With r2SCAN+rVV10, we obtain for MnPSe3 (space group R-3, no. 148) a Mn RMS displacement per axis at 298 K of 0.131 angstrom, a P RMS displacement per axis at 298 K of 0.101 angstrom and a Se RMS displacement per axis at 298 K of 0.114 angstrom. With rVV10, we obtain for C18H10Cl2O2Te2 (space group P21/c) a volume of 12.1 Å3/atom. Calculations on Bi4As2S3 (space group P-3m1, no. 164) with evGW0 yield a calculated band gap of 0.92 eV. Calculations on Cs2OsF6 (space group P-3m1, no. 164) with r2SCAN shifted to the HSE06 gap yield a long-wavelength index of refraction of 1.58, a high-frequency dielectric constant of 2.49, an index of refraction n for 589 nm light of 1.59, an optical birefringence (λ → ∞) of 0.025, an optical anisotropy Δn (589 nm) of 0.026 and a direct absorption edge (α = 1 μm⁻¹) of 6.63 eV. Experimentally, Cs2PdI2Br4 (I4/mmm) has a volume of 36.38 Å³/atom (diffraction). With r2SCAN+rVV10, we obtain for Cs2PdI2Br4 (space group I4/mmm, no. 139) a volume of 35.0 Å3/atom. Calculations on TlBiMnF6 (space group P-31c) with r2SCAN+U yield a Curie–Weiss θ of -1.3 K. With DFT (r2SCAN), we obtain for FeZn (space group P4/mmm) a bulk elastic modulus of 139 GPa. With DFT (r2SCAN), we obtain for Li3NbO4 (space group Pmn2_1, no. 31) (at 300 K) a lattice contribution to the thermal conductivity parallel to a of 12 W/m-K, a lattice thermal conductivity along the b axis of 10 W/m-K and a κph ∥ c of 15 W/m-K. With optPBE-vdW, we obtain for GeO2 (space group I4/m, no. 87) an electron effective mass m* of 0.33 m_0. With DFT (r2SCAN), we obtain for GdYb(PO4)2 (space group I-4m2, no. 119) a magnetic moment of 0.00 μB per atom. With hybrid DFT (HSE06), we obtain for AlSe (space group P-6m2) a calculated min. direct gap of 2.94 eV and a calculated Eg (with SOC) of 1.88 eV. With DFT (r2SCAN), we obtain for V5W5Si6 (space group Cm, no. 8) a 46 component of the elastic stiffness tensor in Voigt notation of -9.7 GPa. Calculations on CuFeAlO4 (space group C222_1, no. 20) with r2SCAN+U yield an average Cu Bader charge of 1.23 e, an average Fe Bader charge of 1.94 e, an average Al Bader charge of 2.56 e and an average O Bader charge of -1.43 e. With r2SCAN+rVV10, we obtain for HgPuBr6 (space group C2/m, no. 12) an electron effective mass along an axis tilted 5 degrees from [10−1] of 3.1 m_0 and an electron effective mass along an axis tilted 5 degrees from [101] of 5.8 m_0. Calculations on Cu2ZnGeTe4 (space group I-42m) with r2SCAN+rVV10 yield a T_vis (daylight, 10 nm thick film) of 51 %, a plasmonic quality factor −ε1/ε2 at 633 nm of 0.00, a reflectance at 633 nm of 29 %, a polarization-dependent reflectance difference (633 nm) of 0 points and a CIELAB a* − b* of -0.5. With DFT (r2SCAN), we obtain for iridium-193 Mössbauer spectra of CoRu5Ir6 (space group Immm, no. 71) a mean isomer shift δ with respect to metallic iridium of 0.78 mm/s.